evGW@r2SCAN run on CsCl₃ in No. 166 finished: calculated lowest direct bandgap = 7.478 eV
DD-RSH-CAM run on Ba₂CdO₃ in No. 164 finished: calculated lowest direct bandgap = 4.528 eV
r2SCAN0 run on CaSr₂Sb₂ in No. 164 finished: calculated lowest direct bandgap = 2.045 eV
HSE06 run on Al₆BAs₇ in No. 160 finished: calculated lowest direct bandgap = 1.042 eV, directional harmonic mean hole mass ⟨1/mh*⟩⁻¹ = 0.257 mₑ
HSEsol run on ordered In₀.₆Al₀.₄As₀.₄Sb₀.₆ in No. 8, +2% isotropic strain within the (001) plane finished: calculated lowest direct bandgap = 0.637 eV
HSE06 run on LaInO₃ in No. 194 finished: calculated lowest direct bandgap = 3.987 eV
r2SCANh run on hexagonal Al₄SiC₄, uniaxial strain ∥ [0001]: +2%, transverse dimensions constant finished: calculated lowest direct bandgap = 2.751 eV; vs lab value: unstrained Al4SiC4 (hexagonal wurtzite-type Al4SiC4, P63mc): smallest direct gap = 3.2 eV (phase modulated spectroscopic ellipsometry)
r2SCAN run on keatite (SiO₂), under uniaxial strain of -4.5% in the [110] direction finished: calculated lowest direct bandgap = 6.315 eV; vs lab value: unstrained SiO2 (P42/mnm): optical gap = 8.75 eV (single crystal, 290 K, optical absorption threshold)